Simulation summary

Task: estimate the r2SCAN+U result for the scheelite WSrO$_4$ (0 0 1) surface.
Answer: semilocal electron affinity χ = E$_{vac}$ − E$_C$ 2.56 eV and semilocal ionisation potential IP = E$_{vac}$ − E$_V$ 7.59 eV

Task: estimate the r2SCAN+rVV10 result for the CdMgO$_2$ (10$\bar{1}$4) surface (R$\bar{3}$m, rhombohedral).
Answer: semilocal electron affinity χ = E$_{vac}$ − E$_C$ 3.12 eV and semilocal ionisation potential IP = E$_{vac}$ − E$_V$ 5.19 eV

Q: What does r2SCAN+rVV10 give for the GaN (10$\bar{1}$0) surface?
A: The semilocal electron affinity χ = E$_{vac}$ − E$_C$ is 3.56 eV and the semilocal ionisation potential IP = E$_{vac}$ − E$_V$ is 6.04 eV.
In the lab, the (10-10) surface of GaN (P63mc) shows a surface electron affinity of 4.06 eV ((10-10) face, scanning tunnelling spectroscopy in vacuum). In the lab, GaN (P63mc) shows a surface ionisation energy of 7.5 eV (p-type; sum of electron affinity and band gap).

Task: estimate the r2SCAN+rVV10 result for the (11-20) surface of Li2SiF6 (P321).
Answer: semilocal electron affinity χ = E$_{vac}$ − E$_C$ -0.39 eV and semilocal ionisation potential IP = E$_{vac}$ − E$_V$ 9.23 eV